Compound  Symmetry  System  Theory  Result  expt.
chalcopyrite ZnGeP2  I-42d  -1.5% biaxial strain in the (001) plane, other dimensions held  HSE06  computed lowest direct bandgap 2.111 eV  unstrained ZnGeP2 (I-42d): smallest direct gap = 2.39 eV (300 K, reflectance spectra)
rhombohedral ordered K0.5Na0.5SrCl3  R3  +2.25% uniaxial deformation along [11-20], cell otherwise fixed  MS1  computed lowest direct bandgap 6.120 eV  -
Cd2SnSiAs4  I-4  -  HISS  computed lowest direct bandgap 1.302 eV; mh* (harmonic average over directions) 0.189 m₀  -
hexagonal SnAs2O7  P63/m  -  PBEsol+D3  computed lowest direct bandgap 2.567 eV  -
cubic sodium tetrahydridogallate (NaGaH4)  F-43m  -  r²SCAN  computed lowest direct bandgap 5.186 eV  -
tetragonal In2Al5Sb7  I-4m2  -  HISS+SOC  computed lowest direct bandgap 1.545 eV  -
LiAg2TaSe4  I-4  -4.5% uniaxial strain along [100]  SCAN0  computed lowest direct bandgap 3.362 eV  -
triclinic ordered Mg0.5Hg0.5SnAs1.5P0.5  P1  -  HSE06  computed lowest direct bandgap 0.682 eV  -
trigonal ordered Cd0.125Zn0.875O  P3m1  -  HSE06  computed lowest direct bandgap 1.738 eV  -
rhombohedral MgGeH6  R-3  -  MN12-SX  computed lowest direct bandgap 1.617 eV  -
trigonal RbScGeCl6  P312  -1.5% biaxial strain parallel to (10-10)  DSH  computed lowest direct bandgap 6.300 eV  -
triclinic ordered AgAl0.5Ga0.5S0.5Te1.5  P1  -  r²SCAN  computed lowest direct bandgap 1.266 eV  -
monoclinic ordered In0.5Al0.5Cl3  C2  +1% biaxial strain parallel to (001)  M06-SX  computed lowest direct bandgap 5.736 eV  -
orthorhombic Be4SO3  Amm2  -1% biaxial strain parallel to (001)  optB86b-vdW  computed lowest direct bandgap 2.948 eV  -
monoclinic K2CaMg2Te4  C2/m  -  HSE06  computed lowest direct bandgap 2.789 eV  -
rhombohedral ordered Sc0.5Al0.5N  R-3m  +1% biaxial strain parallel to (0001)  r²SCAN  computed lowest direct bandgap 2.027 eV  -
orthorhombic ordered Ga0.5Al0.5P0.25As0.75  Fmm2  +1.5% biaxial strain parallel to (001)  B1WC  computed lowest direct bandgap 1.917 eV  -
CaSc2SnO6  R3  -  LDA  computed lowest direct bandgap 3.871 eV  -
Cs5AgO2Te  P4/mmm  -  GAM  computed lowest direct bandgap 0.778 eV  -
orthorhombic Sc3SbIn2F14  Imm2  P = 15 GPa  sX-LDA  computed lowest direct bandgap 4.004 eV  -
Ru2GeSi  P21  -  r²SCAN  computed lowest direct bandgap 0.357 eV  RuSi0.5Ge0.5 (alloy, P213): band gap = 0.2 eV (electrical transport)
cubic magnesium polonide (MgPo)  F-43m  -  OFR2  computed lowest direct bandgap 1.490 eV  -
monoclinic CsSnF2Br  Cm  (010) surface plane, 3.6 Å thick film  HSE12s  computed lowest direct bandgap 3.936 eV  -
huanzalaite (magnesium wolframate)  -  -  HSE06  computed lowest direct bandgap 4.851 eV  band gap = 4.06 eV (wolframite, direct, optical absorption)
orthorhombic Cd3S2Se  Pmn21  -  B1WC  computed lowest direct bandgap 1.644 eV  -
alpha-SnSe  Pnma  +3.6% shear strain between [100] and [010]  GAM  computed lowest direct bandgap 0.936 eV  unstrained SnSe (orthorhombic layered Pmcn, Pnma): smallest direct gap = 1.05 eV (300 K, polarised white-light reflection/transmission)
orthorhombic strontium lutetium oxide (SrLu2O4)  Cmcm  -  r²SCAN  computed lowest direct bandgap 3.573 eV  -
hexagonal elemental nitrogen (N)  P63/mmc  -  evGW@r2SCAN  computed lowest direct bandgap 15.26 eV  N2 (Pa-3): optical gap = 8.5 eV (film, 6 K, VUV absorption)
tetragonal potassium hexabromotellurate(IV) (K2TeBr6)  I4/m  -  DD-RSH-CAM  computed lowest direct bandgap 4.061 eV  -
La2ScInO6  P21/c  at 9 GPa  LDA  computed lowest direct bandgap 3.892 eV  -
tetragonal LaLuV2O8  I-4m2  -  DD-RSH-CAM  computed lowest direct bandgap 5.955 eV  -
tetragonal CsBe4As3  P4/mmm  -  B3PW91  computed lowest direct bandgap 1.817 eV  -